Simulation summary

Pb2Pt3Pd3Si in P-62m, hexagonal was studied in r2SCAN, where its volume equals 17.2 Å³/atom.
Within BEEF-vdW, τ-manganese aluminum (+0.5% uniaxial deformation along [100]) is found to have a volume of 13.3 Å³/atom.
Within r2SCAN, Hf2ZrIn in P4/mmm is found to have a volume of 21.8 Å³/atom.
A randomly mixed alloy of MgxZn1−xSiN2 (x = 0.375) in Pna21, orthorhombic was studied in r2SCAN, where its volume equals 10.4 Å³/atom.
CuAgTl2Cl6 in I4/mmm, tetragonal was studied in r2SCAN+U+rVV10, where its volume equals 23.9 Å³/atom.
Li2Sb4S7 in P-1, triclinic was studied in r2SCAN+rVV10, where its volume equals 23.7 Å³/atom.
Within PBEsol, La3ScS4 in Cmmm is found to have a volume of 22.6 Å³/atom.
MgBi3Ba4O12 in Im-3m, cubic was studied in r2SCAN, where its volume equals 15.4 Å³/atom.
ordered Sn1.5GeSi0.5N4 in R3m, rhombohedral (at a pressure of 6 GPa) was studied in PET-OMat-S (machine-learned potential), where its volume equals 11.2 Å³/atom.
Within r2SCAN, BeZn3S3Te in P3m1 is found to have a volume of 20.4 Å³/atom.
Within r2SCAN+D3(BJ), CaC4S4 in I41/amd, tetragonal is found to have a volume of 23.3 Å³/atom.
Experiment gives AgCd (Pm-3m) a volume of 18.46 Å³/atom (diffraction). Within HSE12s, AgCd in I41/amd, tetragonal is found to have a volume of 19.3 Å³/atom.
Pt13Fe3 in Amm2, orthorhombic was studied in r2SCAN, where its volume equals 14.9 Å³/atom.
Within HSEsol, LiSrCuGeSe4 in I-4 is found to have a volume of 23.2 Å³/atom.
TlNaF4 in P4/mmm, tetragonal was studied in r2SCAN+rVV10, where its volume equals 12.7 Å³/atom.
Within r2SCAN, L10 AuPd in P4/mmm, tetragonal is found to have a volume of 16.2 Å³/atom.